DFT-r2SCAN gives N on O's site next to a vacancy of Al in theta-Al2O3 (space group C2/m) (remark: N_O–v_Al can rearrange into a lower defect) a metastable ε(0/-) − Ev of 2.07 eV and a metastable ε(-/2-) − Ev of 1.40 eV.
Experiment gives YNiSb (F-43m) a volume of 20.96 Å³/atom (diffraction). r2SCAN0 gives half-Heusler YNiSb a cell volume per atom of 20.9 Å^3/atom.
r2SCAN+rVV10 gives ScHfTe4 (space group P2/m) a main component Vzz of the EFG tensor at Sc of -1.20 ×10²¹ V/m², an asymmetry parameter of the electric field gradient at Sc of 0.32, a modulus of the scandium nuclear quadrupole coupling e²Qq/h of 6.39 MHz, a highest ν_NQR(Sc) of 1.35 MHz, a main component Vzz of the EFG tensor at Hf of -7.19 ×10²¹ V/m² and an asymmetry parameter of the electric field gradient at Hf of 0.43.
DFT-PBEsol gives MoCuNi2 (space group I4/mmm, no. 139) (remark: without LO-TO splitting) a maximum zone-center phonon frequency (no LO-TO splitting) of 267 cm⁻¹.
r2SCAN+rVV10 predicts that Sr2CaP2 (space group Cmc2_1, no. 36) has an average electron effective mass of 0.47 mₑ.
DFT-HSE06 gives ZnSc2O4 (space group Fd-3m) a frequency of the highest optical mode at Γ calculated with the HSE06 hybrid functional, neglecting LO–TO splitting of 639 cm⁻¹, an IR intensity of the strongest mode (HSE06) of 4672 km/mol per formula unit, a summed intensity of all IR-active modes per unit volume with the HSE06 hybrid functional of 73.90 km/mol per Å³, a relative contribution of the most intense peak to the total infrared intensity at the HSE06 level of 76 % and a wavenumber of the most intense infrared band calculated with HSE06 of 337 cm⁻¹.
Boltzmann equation in r2SCAN+rVV10 gives Be2PoTe (space group I-42d, no. 122) (temperature: 300) a mean phonon thermal conductivity κph at room temperature calculated using r2SCAN with van der Waals corrections of 29.6 W/m·K, a smallest principal value of the lattice thermal conductivity tensor at room temperature from the Boltzmann transport equation with r²SCAN of 29.26 W/m·K, a ratio of largest to smallest principal lattice thermal conductivity at room temperature from the phonon Boltzmann equation at the r²SCAN level of 1.02, a mean relative spectral width of the phonon modes at room temperature from Boltzmann transport theory at the r²SCAN level of 0.35 % and a fractional contribution of intermode tunnelling to κph at room temperature from the phonon Boltzmann equation in r2SCAN of 0.40 %.
DFT-r2SCAN predicts that Pd5Cu2Zn2 (space group Cm, no. 8) has a plasma frequency ωp of 4.94 eV, an rms Fermi velocity ⟨v_F²⟩^(1/2) of 6.56 ×10⁵ m/s, a resistivity–mean free path product (ρλ) of 13.9 ×10⁻¹⁶ Ω m², a minimum unscreened plasma frequency of 4.30 eV, a maximum plasma frequency of 5.56 eV and a ρ0λ along the best axis of 11.0 ×10⁻¹⁶ Ω m².
r2SCAN+U+rVV10 predicts that NaTl2MnBr6 (space group P-1) has a hole mass 6° off [1−1−1] of 1.5 mₑ, an effective hole mass along a direction 15° from the a axis of 2.9 mₑ and a hole mass 16° off [01−1] of 3.6 mₑ.
DFT-r2SCAN gives Sr2Au2Al3 (space group C2/m, no. 12) a computed Eg^SOC of 0.00 eV.
DFT-r2SCAN gives Sc3Au2Sn (space group Cmmm, no. 65) a plasma frequency ωp of 3.81 eV, an rms Fermi velocity ⟨v_F²⟩^(1/2) of 4.31 ×10⁵ m/s, a resistivity–mean free path product (ρλ) of 15.7 ×10⁻¹⁶ Ω m², a minimum unscreened plasma frequency of 3.66 eV, a maximum plasma frequency of 3.97 eV and a ρ0λ along the best axis of 15.1 ×10⁻¹⁶ Ω m².
DFT-r2SCAN predicts that Ta4Nb3Pd (space group P4/mmm, no. 123) has an absorption cross section per unit volume of a small sphere in water from 400 to 700 nm of 16 μm²/μm³ and an absorption cross section per unit volume of a small sphere in water from 700 to 1350 nm of 3.5 μm²/μm³.
Measurements on VOF2 (phase not stated) find a density of 3.396 g/cm³ (293 K, pycnometry). r2SCAN+U gives VOF2 (space group P1) an E_above_hull of 26 meV/atom and a volumetric mass density of 3.50 g/cc.
DFT-r2SCAN predicts that CsBO2 (caesium metaborate) (space group R-3c, no. 167) has an average second-order on-site IFC of Cs atoms of 40 N/m, an average second-order on-site IFC of B atoms of 635 N/m and an average second-order on-site IFC of O atoms of 368 N/m.
DFT-r2SCAN gives AcAlMoO6 (space group P312, no. 149) an average Bader volume of Al of 3.2 Å^3, an average Bader volume of Ac of 22.2 Å^3, an average Bader volume of Mo of 8.4 Å^3 and an average Bader volume of O of 14.3 Å^3.
r2SCAN+rVV10 predicts that ScInS3 (space group Cmc2_1, no. 36) (at 300 K) has a median vg of heat-carrying phonons along the direction of lowest κ of 1.7 km s⁻¹ and a median phonon scattering time for heat-carrying modes in the direction of poorest heat conduction of 67 ps.